Computed values

Formula	Symmetry	Functional	Calculated band gap [eV]	experimental value
PtBe5	F-43m	r2SCAN	0.12	-
Ca2ZnN2	I4/mmm	r2SCAN	1.00	band gap = 1.6 eV (crystalline Ca2ZnN2, powder)